Calculated properties

According to r2SCAN shifted to the HSE06 gap, AuNa$_2$P (space group Cmcm) has a lowest photon energy with direct absorption coefficient α$_{dir}$ ≥ 10 μm⁻¹ of 1.37 eV and a limiting efficiency of a 0.5-micrometre-thick solar cell based on the direct absorption spectrum of 21.2 %.
According to HSE06, Tl2Ge2O5 (space group C2) (carriers: electrons) has a minimum vertical separation between the two lowest conduction bands near the CBM (HSE06, up to 5 eV) of 0.87 eV.
According to r²SCAN, Fe2ZnAl3 (space group P4/mmm) has a largest sphere-integrated spin magnetisation of 1.34 μ_B.
At the r2SCAN+rVV10 level, the (11-20) face of ordered K$_2$Mg$_{0.5}$Cd$_{0.5}$Sn (space group P-6m2) (t$_{film}$ = 7.8 Å) shows a conduction band minimum below the vacuum level of 2.60 eV.
According to DD-RSH-CAM, the N$_{\mathrm{S}}$ defect in AlZnLa$_3$S$_7$ (space group P6$_3$) (2b site (1/3, 2/3, 0.78)) has a (+3/0) level relative to the valence band maximum of 0.65 eV, a (+3/0) level's depth below the conduction band minimum of 3.04 eV, a (0/-1) level relative to the valence band maximum of 0.94 eV and a (0/-1) level's depth below the conduction band minimum of 2.74 eV.
At the r2SCAN+rVV10 level, ZnCoBaP (space group P4/nmm) shows a Ba 5d PDOS at E$_F$ (states/eV/Ba atom) of 0.56, a Co 3d PDOS at E$_F$ (states/eV/Co atom) of 0.58, a Zn 3d PDOS at E$_F$ (states/eV/Zn atom) of 0.006 and a P 3p PDOS at E$_F$ (states/eV/P atom) of 0.25.
According to r²SCAN, Ir$_3$TiY$_2$ (space group P6$_3$/mmc) has a 4d-projected electron count per Y site in the occupied bands of 2.2, a band center ε_4d − E$_F$ of occupied Y states of -2.70 eV, a 3d-projected electron count per Ti site in the occupied bands of 2.8, a band center ε_3d − E$_F$ of occupied Ti states of -2.46 eV, a 5d-projected electron count per Ir site in the occupied bands of 8.0 and a band center ε_5d − E$_F$ of occupied Ir states of -3.03 eV.
At the r²SCAN level, Ir$_4$TiY$_2$Ge$_3$ (space group P-4m2) shows a shortest Ir–Ge bond length of 2.44 Å, a shortest Ti–Ir bond length of 2.55 Å and a shortest Y–Ge bond length of 3.11 Å.
At the r²SCAN level, PuTl$_4$O$_5$ (space group I4/m) shows an electron mass m* in the basal (ab) plane of 12 m0 and an electron effective mass m$_e$* along the c direction of 2.8 m0.
According to r²SCAN, Sn$_{12}$MgCa$_3$ (space group P4/mmm) has a resistivity × MFP, worst axis of 21.2 ×10⁻¹⁶ Ω m².
According to r²SCAN, PaLaBa$_2$O$_6$ (space group P2$_1$/c) has an effective mass of electrons at an angle of 16° to the normal of the (100) plane of 21 m0.
At the r2SCAN+rVV10 level, Mg3Hg2Se5 (space group I-4m2) shows a computed direct gap E$_g$,dir with spin-orbit coupling included of 0.90 eV.
At the r2SCAN+U level, V$_2$Mn$_2$MgO$_8$ (space group Amm2) shows a magnetization M of 0.00 μB per atom.
At the r²SCAN level, ZnSrAsH (space group P3m1) shows a mean atomic volume of 18.6 Å3/atom.
As measured, In0.75Al0.25P (alloy, P63mc) has a band gap of 2.05 eV (nanostructure, 300 K, cathodoluminescence). According to HSE06, ordered In$_{0.75}$Al$_{0.25}$P (space group R3m) has a computed E$_g$^dir of 1.833 eV.
According to r2SCAN+rVV10, CH4NaO7P2Sm (space group P21/c) has a ratio of bulk modulus to shear modulus of 1.65, a P-wave velocity V$_P$ of 5.60 km/s, a transverse elastic wave velocity v$_t$ of 3.25 km/s, a Debye sound velocity v$_D$ of 3.60 km/s, a T$_{Debye}$ of 493 K and a κ$_{min}$ of 1.4 W/(m K).
At the r²SCAN level, Mg3ZrPt4 (space group Pmma) shows a DOS at the Fermi level (SOC included) of 0.25 per eV per atom and an atomisation energy per atom including spin-orbit effects of 4.86 eV/atom.
According to r²SCAN, IrNiLa (space group Imma) has a 450 nm reflectance of 50 %, a 550 nm reflectance of 51 %, a 633 nm reflectance of 60 % and a 650 nm reflectance of 62 %.
At the r2SCAN shifted to the HSE06 gap level, MnSn3S6 (space group P21/m) shows a long-wavelength refractive index of 3.07, an ε$_{inf}$ of 9.41, a real refractive index (589 nm) of 3.25, a birefringence in the long-wavelength limit of 0.091, a refractive-index anisotropy at 589 nm of 0.558 and a lowest photon energy with direct absorption coefficient α$_{dir}$ ≥ 1 μm⁻¹ of 1.33 eV.
At the HSE06 level, S vacancy in YAuS2 (space group R-3m) shows a (+2/0) level relative to the valence band maximum of 0.64 eV and a (+2/0) level's depth below the conduction band minimum of 2.12 eV.
According to r2SCAN+U, CoCu$_2$La$_3$O$_9$ (space group P-3m1) has a magnetization M of 0.00 μB per atom.
According to r²SCAN, Zn$_2$RbP$_3$O$_{10}$ (space group C2/c) has a DOS effective mass m$_d$* of the conduction band of 0.54 m0, an effective conduction band density of states (300 K) of 9.9e+18 cm^-3, an E$_{CB2}$ − E$_{CB1}$ of 1.86 eV, an effective mass of holes of 40 m0, a valence-band density-of-states effective mass of 27 m0 and a valence band effective density of states N$_v$ at 300 K of 3.6e+21 cm^-3.
According to r²SCAN, CdPr$_3$N (space group Pm-3m) (remark: 4f levels left out) has a computed bandgap energy of 0.00 eV.
At the r2SCAN+U level, FeYBa$_2$O$_6$ (space group Fm-3m) shows a ratio of bulk modulus to shear modulus of 1.68, a P-wave velocity V$_P$ of 6.40 km/s, a transverse elastic wave velocity v$_t$ of 3.69 km/s, a Debye sound velocity v$_D$ of 4.09 km/s, a T$_{Debye}$ of 508 K and a κ$_{min}$ of 1.3 W/(m K).
According to PBEsol, Rh4CoAl5 (space group P4/mmm) has an electronic density of states near the Fermi level (within about 0.2 eV) of 0.258 states/eV per atom, a spin polarisation of the electronic states near the Fermi level of 5.32 %, a Hill-averaged shear modulus G$_H$ of 114.5 GPa, a VRH-averaged elastic modulus E of 290.3 GPa, an elastic modulus C$_{11}$ of 338.8 GPa and an elastic modulus C$_{12}$ of 144.1 GPa.
According to r2SCAN+rVV10, Cs2CuICl6 (space group I4/mmm) has an E above hull of 32 meV/atom, a cohesive energy of the solid of 2.82 eV/atom, a theoretical density of 3.59 g/cm³ and a DFT+SOC formation energy of -1.319 eV/atom.
According to r²SCAN, KCaBe$_2$B$_2$O$_6$F (space group P-31c) (absolute temperature 300 K) has a size of cubic forces relative to harmonic forces in per cent for classical thermal motion of 13, a % of heat-carrying phonon scattering from 4ph processes of 11 and a coherence contribution to lattice thermal conductivity in percent of 12.
At the HSE06 level, B on C's site next to a vacancy of C in C (space group Fd-3m) shows a pairing energy (p-type limit, E$_F$ = E$_v$, isolated defects minus complex) of 3.07 eV, a pairing energy (E$_F$ = E$_v$ + E$_g$/2, isolated defects minus complex) of 1.00 eV and a pairing energy (neutral defects, isolated defects minus complex) of 3.24 eV.
At the r²SCAN level, CrAl$_3$S$_6$ (space group R3) shows a mean atomic volume of 17.7 Å3/atom.
At the r²SCAN level, ZrPbO$_4$ (space group I4$_1$md) (absolute temperature 600 K) shows a phonon frequency below which 50% of the heat is carried for a grain size of 100 nm of 80 cm-1 and a phonon frequency below which 90% of the heat is carried for a grain size of 100 nm of 222 cm-1.
According to r²SCAN, ScNiGa2 on AlGaN2(000-1) has an interfacial energy of 0.33 J m-2.
According to r2SCAN+rVV10, the cubic KNiF$_3$(100)/cubic SrTiO$_3$(100) interface has a W$_{sep}$ of 2.33 J m-2, a minimum interfacial distance of 1.95 Å and an interface dipole (ID) of 1.29 eV.